formula & symmetry & case & method & remark & result & lab value \\
\hline
MgF$_2$(110)/AgInSe$_2$(101) interface & - & - & r2SCAN+rVV10 with HSE06 band edges & - & valence band offset of MgF$_2$ with respect to AgInSe$_2$ -5.59 eV; conduction band offset of MgF$_2$ with respect to AgInSe$_2$ 3.16 eV & - \\
Sb$_2$GaP$_3$ & R3, rhombohedral & on the lattice of In2GaP3 & r²SCAN & - & lowest q = 0 optical phonon frequency ν$_{opt}$ (minus sign if imaginary) -64.29 1/cm & - \\
NiB(111) on top of YTaO$_4$(010) & - & - & r2SCAN+rVV10 & - & minimum atom–atom distance between film and substrate 1.49 Å; interfacial dipole 1.76 eV & - \\
Sr3SbBO3 & P63/mmc & at 300 K & r²SCAN & - & 50% quantile of the κ$_L$-weighted phonon frequency distribution for a 100 nm grain size 66 1/cm; 90% quantile of the κ$_L$-weighted phonon frequency distribution for a 100 nm grain size 172 1/cm & - \\
LiBaPO4 & P31c & electrons & r2SCAN with spin–orbit coupling & - & 300 K Seebeck coefficient when doped to 1e+18 carriers per cubic centimeter -423 uV/K; 300 K Seebeck coefficient when doped to 1e+19 carriers per cubic centimeter -231 uV/K; 300 K Seebeck coefficient when doped to 1e+20 carriers per cubic centimeter -78 uV/K & - \\
HfZrB2 & P4/mmm & - & PET-MAD-S 1.6 (machine-learned potential) & - & V/N 14.4 Å³ per atom & - \\
Sc2CF2 & R-3m & - & GW (G0W0 from r2SCAN) & - & calculated E$_{gap}$ 2.19 eV & - \\
Ni$_5$V$_2$O$_8$(OH)$_4$ & C2/m, monoclinic & - & HSE06 & - & calculated minimum direct band gap 3.92 eV & - \\
LiSi$_2$P$_3$ & Imm2, orthorhombic & - & r²SCAN & - & unit-cell edge length a 3.667 Å; b-axis length 11.26 Å; cell length c 5.519 Å; D$_{calc}$ 2.274 g/cm3; mean nearest-neighbour (NN) spacing 2.250 Å & - \\
CaYIrAg & P4mm & - & r²SCAN & - & ω$_p$ 5.10 eV; root-mean-square Fermi velocity 6.41 ×10⁵ m/s; ρλ 13.1 ×10⁻¹⁶ Ω m²; minimum plasma energy ħω_p 4.86 eV; max. plasma freq. 5.56 eV; product of bulk resistivity and mean free path (ρ$_{0λ}$) along the optimal axis 11.5 ×10⁻¹⁶ Ω m² & - \\
InCrSe3 & Pnma & at 300 K & r2SCAN+rVV10 & - & phonon frequency below which 50% of the heat is carried 32 1/cm; phonon frequency below which 90% of the heat is carried 80 1/cm & - \\
K$_3$LiPa$_3$Se$_8$ & R$\bar{3}$m, rhombohedral & - & r2SCAN+rVV10 & - & occupied Se 4p band center relative to the valence band maximum -2.98 eV & - \\
Y$_4$SiSeS$_2$ & P2/m, monoclinic & - & PET-OMat-S (machine-learned potential) & - & lowest q = 0 optical phonon frequency ν$_{opt}$ (minus sign if imaginary) 95.78 1/cm & - \\
Sc2SnTe3Se & R3m & - & r²SCAN & - & calculated E$_{gap}$ 0.57 eV & - \\
InGaZnO$_4$ & P2/m, monoclinic & Al–vacancy defect pair (Al$_\text{Zn}$–v$_\text{Ga}$), an ordered alloy & r²SCAN & Al_Zn–v_Ga(-2) can rearrange into a lower defect; Al_Zn–v_Ga can rearrange into a lower defect; v_Ga can rearrange into a lower defect & complex binding energy (> 0 is attractive) for Al$_\text{Zn}$ (q = +1) + v$_\text{Ga}$ (q = -3) ⇌ (Al$_\text{Zn}$–v$_\text{Ga}$) (q = -2) 1.39 eV & - \\
Al$_5$PAsSb$_3$ & R3m, rhombohedral & - & PBEsol & - & ΔE$_f$ -0.22 eV per atom & - \\
TaNb$_2$Ni$_2$Al$_7$ & Cm, monoclinic & +2% biaxial strain in the (100) plane & MACE-MPA-0 (machine-learned potential) & - & total energy per atom referenced to zero strain 10.85 meV atom⁻¹; mean biaxial stress (tension positive) 5.496 GPa & - \\
TiV2MoO6 & R3 & - & r²SCAN & doubtful & calculated E$_{gap}$ 0.18 eV & - \\
Cs$_3$LaHo$_2$Se$_6$ & C2/m, monoclinic & - & r2SCAN+rVV10 & - & CBM effective mass 0.51 mₑ & - \\
Lu$_2$In & P6$_3$/mmc, hexagonal & - & r²SCAN & - & magnetic moment per atom 0.13 μB/atom & - \\
BaZrSi2O7 & C2 & - & r²SCAN & - & K/G 2.22; longitudinal elastic wave velocity (v$_l$) 6.92 km s⁻¹; v$_t$ 3.67 km s⁻¹; average acoustic velocity 4.10 km s⁻¹; θ$_D$ 513 K; minimum lattice thermal conductivity 1.4 W m⁻¹ K⁻¹ & - \\
Cu3Au-type VPt$_3$ & - & -1.5% uniaxial strain along [001] & HISS & - & V/N 14.7 Å³ per atom & unstrained VPt3 (Pm-3m): volume = 14.49 Å³/atom (diffraction) \\
Ca6Mg2P & Fm-3m & - & r²SCAN & - & 3p orbital population per P atom (occupied states) 5.1; DOS-weighted average of E − E$_F$ over occupied P 3p states -2.80 eV & - \\
In$_3$Ga$_3$Al$_2$Sb$_8$ & Cm, monoclinic & neutral F interstitial, 48-atom cell, from the pure elements & PET-MAD-S 1.6 (machine-learned potential) & - & defect formation energy -2.58 eV & - \\
rhombohedral LaAlO$_3$(10$\bar{1}$4)/Cu$_3$VS$_4$(110) interface & - & - & r2SCAN+rVV10 with HSE06 band edges & - & valence band offset of LaAlO$_3$ with respect to Cu$_3$VS$_4$ -1.94 eV; conduction band offset of LaAlO$_3$ with respect to Cu$_3$VS$_4$ 1.30 eV & - \\
Cs$_2$GeCl$_5$Br & I4mm, tetragonal & -1.5% uniaxial strain along [001] & HSE06 & - & V/N 32.7 Å³ per atom & - \\
rock-salt DySb & - & (100) slab & r²SCAN & - & vacuum work function 4.11 eV & - \\
AgAsOF4 & P21/c & - & r²SCAN & - & energy above the hull (EAH) 0.0 meV atom⁻¹; cohesive energy of the solid 3.55 eV per atom; D$_{calc}$ 5.00 g/cm3 & - \\
CuI & P-3m1 & (10-10) surface, ending in CuI over CuI & r2SCAN+rVV10 & - & calculated electronic band gap of the surface 1.61 eV & - \\
ScZn2In & Cmcm & - & r²SCAN & - & 5p orbital population per In atom (occupied states) 3.0; DOS-weighted average of E − E$_F$ over occupied In 5p states -2.96 eV & - \\
Y$_8$Ag$_2$Zn & C2/m, monoclinic & - & r²SCAN & - & bulk modulus 52 GPa & - \\
Sb$_2$STe$_2$ & R$\bar{3}$m, rhombohedral & two-dimensional structure, 2 layers & rVV10 & - & CBM effective mass 0.09 mₑ & - \\